Formula & Symmetry & System & Method & Volume [Å³ per atom] & experiment \\
\hline
ordered CdGe$_{0.5}$Si$_{0.5}$P$_2$ & I$\bar{4}$, tetragonal & - & r2SCAN+SOC & 22 & - \\
SrTa3Au & P4/nmm & - & r2SCAN & 23 & - \\
IrSbP & P21/c & +1.6% biaxial strain in the (001) plane & r2SCAN & 19 & - \\
NbW7 & P4/mmm & - & PBEsol & 16 & - \\
rhombohedral cesium germanium bromide & R3m, rhombohedral & - & BEEF-vdW & 40 & - \\
Y$_3$RhPt & P2$_1$/c, monoclinic & - & r2SCAN & 25 & - \\
PdB2SiO6 & R-3 & - & PET-OMat-S (machine-learned potential) & 9 & - \\
Tl$_3$YbSe$_3$ & P2$_1$/m, monoclinic & - & r2SCAN+rVV10 & 31 & - \\
RaCr(AsO$_4$)$_2$ & C2/m, monoclinic & - & r2SCAN+U & 15 & - \\
Ag$_2$SiSe$_3$ & Cmc2$_1$, orthorhombic & - & r2SCAN+rVV10 & 24 & - \\
HfMoP & P-62m & - & r2SCAN+rVV10 & 16 & - \\
Cu3CrSe4 & P-43m & - & r2SCAN & 22 & - \\
BaYLiSe$_3$ & P2$_1$/m, monoclinic & - & r2SCAN & 28 & - \\
beta-gallium(III) selenide & Cc, monoclinic & - & r2SCAN+rVV10 & 25 & volume = 24.56 Å³/atom (diffraction) \\
Rh$_2$Ga$_{13}$ & P$\bar{1}$, triclinic & - & r2SCAN & 17 & - \\
NaLaCu$_2$F$_8$ & I422, tetragonal & - & r2SCAN & 13 & - \\
BiFe3O6 & Pna21 & - & r2SCAN+U+rVV10 & 12 & - \\
Sc$_2$Ti$_2$O$_7$ & C2/m, monoclinic & - & HSE06 & 13 & - \\
KC$_3$O$_4$N$_5$ & P2$_1$/c, monoclinic & - & r2SCAN & 13 & volume = 12.64 Å³/atom (170 K, diffraction) \\
Nb$_2$Ru$_3$Sn$_2$ & R3m, rhombohedral & - & HSE06 & 17 & - \\
Ta$_4$Pt$_5$Pd & P4/mmm, tetragonal & - & HSE06 & 16 & - \\
ScNiGa & P$\bar{6}$2m, hexagonal & uniaxial strain ε = +3% along [1$\bar{1}$00] & PET-OMat-S (machine-learned potential) & 16 & - \\
C-type scandium oxide & - & - & SCAN & 12 & volume = 11.96 Å³/atom (diffraction) \\
Pt$_2$Au & P$\bar{3}$m1, trigonal & - & r2SCAN & 16 & - \\